Simulation summary

r²SCAN predicts that francium silver fluoride (Fr₃AgF₆) (space group C2/m) has an energy above hull of 0.0 meV/atom, a density of 6.32 g/cm³ and a formation energy with spin-orbit coupling of -2.278 eV/atom.
LDA gives aluminum nickel phosphide (AlNiP) (space group P6₃/mmc) a density of states within about 0.2 eV of the Fermi level of 0.484 states/eV per atom.
HSE06 predicts that potassium europium molybdenum oxide (KEu₂MoO₆) (space group C2/m) has a theoretical band gap of 0.09 eV.
r2SCAN+rVV10 gives cesium copper manganese selenide (CsCuMnSe₃) (space group P2₁/m) a quadrupole coupling size (Cu) of 10.7 MHz, a highest NQR line (Cu) of 5.92 MHz, a field gradient Vzz (Mn) of -0.85 ×10²¹ V/m², a field gradient's asymmetry (Mn) of 0.84, a quadrupole coupling size (Mn) of 6.77 MHz and a highest NQR line (Mn) of 1.84 MHz.
WC gives C4H16Cl6N2Pt (space group Immm) (-1.6% uniaxial strain along [100]) (remark: doubtful) a hole mass (harmonic mean over directions) of 4.751 m_e.
mTASK predicts that zinc molybdenum nitride (ZnMoN₂) (space group P6₃/mmc) has a hole mass (harmonic mean over directions) of 0.757 m_e.
r²SCAN predicts that Hg₂GeTe₄ (space group I4̄) has a hole mass (harmonic mean over directions) of 0.137 m_e. As measured, Hg2GeTe4 (I-4) has a hole mass of 0.21 m_e (polycrystal, 323 K, density-of-states mass from Seebeck and Hall data).
r²SCAN gives vanadium manganese zinc carbide (V₄Mn₂Zn₃C₃) (space group C2/c) a mean Bader basin volume (V) of 9.7 Å³, a mean Bader basin volume (Mn) of 10.9 Å³, a mean Bader basin volume (Zn) of 16.5 Å³ and a mean Bader basin volume (C) of 10.2 Å³.
r2SCAN+rVV10 gives Na₃NpO₄(OH)₂·6H₂O (space group C2/c) a net magnetic moment of 0.00 μB/atom.
r²SCAN gives SrNb4O6 (space group P4/mmm) a resistivity times mean free path along worst axis of 508 ×10⁻¹⁶ Ω m².
r2SCAN+rVV10 with HSE06 band edges predicts that a film of zircon-type ZrSiO₄(110) on orthorhombic Ca₂Ge(100) has a valence offset (film less substrate) of -5.58 eV and a conduction offset (film less substrate) of 0.210 eV.
r2SCAN+SOC gives holes in pre-perovskite PbTiO3 (space group I4/m) a highest power factor over relaxation time (300 K) of 13 ×10¹⁰ W/(m K² s), a highest power factor over relaxation time (600 K) of 27 ×10¹⁰ W/(m K² s) and a highest power factor over relaxation time (900 K) of 34 ×10¹⁰ W/(m K² s).
optB88-vdW predicts that A15 Nb₃Te has a density of states within about 0.4 eV of the Fermi level of 0.543 states/eV per atom.
r2SCAN+rVV10 predicts that PbCeAuTe3 (space group P21/m) has a nearest neighbours (Au–Te) of 2.78 Å, a nearest neighbours (Ce–Te) of 3.18 Å and a nearest neighbours (Pb–Te) of 3.22 Å.
r2SCAN+U gives Co₃Mn(PO₄)₄ (space group Pm) a formation energy of -2.01 eV/atom.
PBEsol gives HfTa6Mo5 (space group P4/mmm) a density of 14.34 g/cm³ and a states at Fermi level of 0.85 per eV per atom.
r2SCAN with HSE06 band edges predicts that Lu3Si5 on Si(110), with segregated Sn (remark: this method failed its lab check) has an electron barrier of 0.67 eV and a hole barrier of 0.44 eV.
r²SCAN predicts that the Dy-Ni-Al compound DyNiAl₄ (space group Cmcm) has a permittivity at 633 nm (ε1) of 0.80 and a permittivity at 633 nm (ε2) of 24.
r²SCAN predicts that yttrium aluminum nitride (Y₃AlN) (space group Pm3̄m) has an electron phonon coupling lambda of 0.22, a three lowest branches share of lambda of 18 %, a superconducting temperature of 0.00 K, a superconducting temperature anisotropic of 0.00 K, a Sommerfeld coefficient with phonon enhancement of 5.7 mJ/(K² mol of formula units) and a states of both spins at Fermi level of 0.40 per eV per atom.
r²SCAN predicts that SrLa₃MgAlO₈ (space group Amm2) has a volume of 13.2 Å³/atom.
mBEEF predicts that calcium cadmium aluminum oxide (CaCdAl₈O₁₄) (space group C2) has a mean electron effective mass of 0.51 m_e.
vdW-DF2 predicts that the Au-Bi compound AuBi (space group Pmma) has a theoretical band gap of 0.00 eV.
r²SCAN predicts that Ga₇BN₈ (space group Cm) (600 K) has a cubic forces at classical thermal displacements percent of harmonic of 18 and a four phonon percent of heat carrying phonons scattering of 6.
r²SCAN predicts that the Zr-Rh-Al compound Zr₂Rh₂Al (space group Immm) (remark: metallic, and in good metals electrons carry most of the heat) has a bulk over shear modulus of 3.78, a longitudinal sound speed of 5.32 km/s, a transverse sound speed of 2.35 km/s, a mean sound speed of 2.66 km/s, a Debye temperature of 303 K and a minimum lattice thermal conductivity of 0.82 W/(m K).